Calculated properties

| Formula | Symmetry | System | experimental value | Functional | Remark | Result |
|---|---|---|---|---|---|---|
| Ge38Sb8Te54 glass (at.%) | - | - | - | r2SCAN+rVV10 | a learned potential made the glass | density (d) 5.562 g/cm^3; Young's modulus 24.584 GPa; average coordination number 2.872; average bond length 2.752 Å; formation energy 0.059 eV per atom |
| Y3ScO6 | #148 | neutral O vacancy, site 18f at 0.03 0.21 0.4, O-rich | - | DFT-r2SCAN | - | energy of formation 6.99 eV |
| Li(100)/MgCN2(01-12) interface | - | - | - | r2SCAN+rVV10 with HSE06 band edges | this method failed a lab check: a barrier's change between two metals on one substrate | φBn 1.41 eV; φBp 3.61 eV |
| TbCuB5O10 | #72 | - | - | r2SCAN shifted to the HSE06 gap | 4f levels left out | lowest photon energy with direct absorption coefficient α_dir ≥ 1 μm⁻¹ 5.62 eV; calculated E_onset − Eg 1.24 eV; lowest photon energy with direct absorption coefficient α_dir ≥ 10 μm⁻¹ 5.96 eV; optical absorption coefficient for vertical transitions at a wavelength of 589 nm 0.00 per μm; theoretical maximum power conversion efficiency of a 0.5 μm thick solar cell from direct absorption 0.0 % |
| Ga2GeSe | #122 | Se-on-Ga antisite defect | - | DD-RSH-CAM | - | (+/0) charge transition level above the VBM 0.21 eV; (+/0) charge transition level below the CBM 1.12 eV; (0/-) charge transition level above the VBM 0.58 eV; (0/-) charge transition level below the CBM 0.76 eV |
| Ac3InS6 | #36 | - | - | r2SCAN's bands fitted to HSE06's (with spin-orbit coupling) | - | HSE06+SOC band gap of the bands used 3.35 eV |
| Ga5Al2Sb7 | Cm | In substituting for Ga (site 5 of 5), 1 in 15 | - | TM | - | calculated widest DOS gap near the Fermi level EF 0.488 eV; calculated electronic gap between occupied and empty levels 0.488 eV |
| ZrRu2Si2 | #139 | - | - | DFT-r2SCAN | - | maximum ρλ over the transport axes 16.1 ×10⁻¹⁶ Ω m² |
| BiNbO4 | Pnna | - | highest zone-centre phonon 894 cm⁻¹ (powder, Raman scattering at room temperature) | DFT-r2SCAN | without LO-TO splitting | highest phonon wavenumber at q = 0 (without LO–TO splitting) 882 1/cm |
| InAlAs2 | #160 | As vacancy, site 3a at 0 0 0.62 | - | r2SCAN+rVV10 with HSE06 band edges | - | 0–0 transition energy for hole capture starting from charge state -1 0.77 eV; Franck-Condon shift dFC for capture of a hole by a center of charge -1 0.37 eV; mean phonon energy of the q → q + 1 hole-capture transition with q = -1 13 meV; Huang–Rhys factor (lower bound) for hole capture in the -1 charge state 29.7; classical barrier for nonradiative hole capture in charge state -1 0.11 eV; vertical emission energy for radiative hole capture by the -1 state 0.40 eV |
| LaFeBC | P4/nmm | - | - | DFT-r2SCAN | - | La 5d projected DOS at the Fermi level (states/eV per La atom) 0.30; La 4f projected DOS at the Fermi level (states/eV per La atom) 0.040; Fe 3d projected DOS at the Fermi level (states/eV per Fe atom) 0.52; B 2p projected DOS at the Fermi level (states/eV per B atom) 0.13; C 2p projected DOS at the Fermi level (states/eV per C atom) 0.15 |
| CaAgZn2F8 | #119 | - | - | DFT-r2SCAN | - | Curie–Weiss temperature -48 K |
| SrPdSi3 | I4mm | - | - | DFT-r2SCAN | - | shear modulus G 46.8 GPa; Young's modulus 120 GPa; Poisson's ratio 0.28; theoretical density 4.97 g/cm^3; bulk modulus under hydrostatic loading 93.1 GPa; universal anisotropy index A^U 0.22 |
| Ca2SnSe3 | #71 | - | - | r2SCAN+rVV10 | - | mean Bader atomic volume of calcium 14.0 Å3; mean Bader atomic volume of tin 23.3 Å3; mean Bader atomic volume of selenium 35.7 Å3 |
| ZnInRhO4 | #74 | - | - | DFT-r2SCAN | - | energy above the convex hull 30 meV atom⁻¹; cohesive energy 4.39 eV per atom; theoretical density 6.96 g/cm^3 |
| GaSi2HS | #160 | - | - | r2SCAN+rVV10 | - | formation energy per atom -0.26 eV per atom |
| Rb3Na2AuSb2 | #166 | - | - | r2SCAN+rVV10 | - | calculated Eg^dir 1.75 eV; calculated energy gap including spin-orbit interaction 1.08 eV |
| AgMn2InS4 | #121 | - | - | DFT-r2SCAN | - | average net Bader charge per Ag atom 0.42 e; average net Bader charge per Mn atom 1.22 e; average net Bader charge per In atom 1.35 e; average net Bader charge per S atom -1.05 e |
| K3Al2Bi3 | #63 | - | - | r2SCAN+rVV10 | - | electron mass parallel to the c-axis 0.28 m₀; electron m* (∥ a) 0.46 m₀; conduction-band effective mass along b 2.1 m₀ |
| Ta5Fe | P4/mmm | -1.2% biaxial strain in the (100) plane | - | DFT-r2SCAN | - | wavenumber of the lowest-lying optical phonon at the Brillouin zone centre (negative if imaginary) 64.46 1/cm |
| chalcopyrite BeGeAs2 | - | - | - | r2SCAN+rVV10 | - | formation energy per atom -0.24 eV per atom |
| Ba2HfTe2S2 | #139 | (210) slab, Ba2HfTe2S2-terminated, with Ba2HfTe2S2 beneath | - | r2SCAN+rVV10 | - | displacement of surface tellurium atoms away from the middle of the slab 0.48 Å; displacement of surface barium atoms away from the middle of the slab -0.36 Å; displacement of surface hafnium atoms away from the middle of the slab -0.25 Å; displacement of surface sulfur atoms away from the middle of the slab -0.13 Å |
| Cu3(PO4)2 | #2 | - | - | DFT-r2SCAN | - | F_vib including zero-point energy at 50 K 86 meV atom⁻¹; F_vib including zero-point energy at 100 K 84 meV atom⁻¹; F_vib including zero-point energy at 200 K 76 meV atom⁻¹; F_vib including zero-point energy at 298 K 62 meV atom⁻¹; F_vib including zero-point energy at 600 K -15 meV atom⁻¹; F_vib including zero-point energy at 1000 K -169 meV atom⁻¹ |
| PtN2O7 | #2 | - | - | HSE06+D3 | - | calculated band gap 3.32 eV |